Computed values

Formula; Space group; System; measured; Method; Result
SbSc3Te3; I4_132; -; -; r²SCAN+rVV10; "Sc 3d projected DOS at the Fermi level (states/eV per Sc atom) 0.078; Sb 5s projected DOS at the Fermi level (states/eV per Sb atom) 0.00; Sb 5p projected DOS at the Fermi level (states/eV per Sb atom) 0.049; Te 5s projected DOS at the Fermi level (states/eV per Te atom) 0.00; Te 5p projected DOS at the Fermi level (states/eV per Te atom) 0.038"
La2Zn6Si3; P-62m; -; -; DFT (r2SCAN); "11 component of the elastic stiffness tensor in Voigt notation 177 GPa; 12 component of the elastic stiffness tensor in Voigt notation 43.3 GPa; 13 component of the elastic stiffness tensor in Voigt notation 45.8 GPa; 33 component of the elastic stiffness tensor in Voigt notation 157 GPa; 44 component of the elastic stiffness tensor in Voigt notation 60.1 GPa"
CdH5Rb3; I4/mcm; (001)-plane biaxial strain: +1.6%; -; DFT (r2SCAN); "strain energy 0.798 meV per atom; mean biaxial stress (tension positive) 0.365 GPa"
Cl6MnPt; C2; -; -; r²SCAN+U+rVV10; "in-plane mh* 4.5 m₀; valence band DOS mass 3.8 m₀; effective density of states in the valence band at room temperature 1.8e+20 cm⁻³; energy offset ΔE to the next same-spin valence band 0.10 eV; depth of the opposite-spin valence-band top below the VBM 0.57 eV"
Br3Na9O2; P-3m1; -; -; DFT (r2SCAN); "nearest-neighbour Na–O distance 2.25 Å; nearest-neighbour Na–Br distance 3.20 Å"
C6H4AgNO2; P2_1/c; -; -; r²SCAN+rVV10; "electron effective mass at 2° from the normal to the bc plane 1.9 m₀; electron effective mass along the b axis 2.7 m₀; electron effective mass me* at 2° from c 36 m₀"
Cmc21 SrBi2Ta2O9(100) on F-43m BeTe(100); -; -; -; r²SCAN+rVV10; "interface separation energy 1.71 J/m2; shortest nearest-neighbor distance across the interface 1.55 Å; interfacial dipole -1.07 eV"
AuCl2IRb4; P2/m; -; -; r²SCAN+rVV10 shifted to the HSE06 gap; "RI (λ = 589 nm, ⊥ ab plane) 1.81; refractive index along the a axis at 589 nm 1.82; b-axis refractive index at 589 nm 1.83"
Er2OS2; P2_1/c; absolute temperature 300 K; -; DFT (r2SCAN); "κL,a 3.4 W/m·K; LTC along the b-axis 4.3 W/m·K; κL along c 3.7 W/m·K"
inverse Heusler CoFe2Ge; -; -; -; DFT (r2SCAN); formation energy -0.10 eV/atom
3R-copper indium oxide; -; -; volume = 13.60 Å³/atom (diffraction); hybrid DFT (HSE06); mean atomic volume 13.7 Å³/atom
apatite-type O24P6SSr10; -; -; -; DFT (r2SCAN); "principal component of the electric field gradient at the phosphorus site 0.52 ×10²¹ V/m²; asymmetry parameter of the electric field gradient at P 0.90; principal component of the electric field gradient at the sulfur site 5.08 ×10²¹ V/m²; asymmetry parameter of the electric field gradient at S 0.00; abs(CQ) for S 8.52 MHz; highest S NQR frequency 4.26 MHz"